Compound; Space group; Method; Surface χ (semilocal DFT) [eV]; Surface semi-local DFT ionization potential (IP) [eV]; measured
(001)-oriented ordered GeSe₀.₅S₀.₅ surface; Pmc2₁; r2SCAN+rVV10; 3.72; 4.97; GeSe0.5S0.5 (alloy, Pnma): surface ionisation energy 5.6 eV (XPS)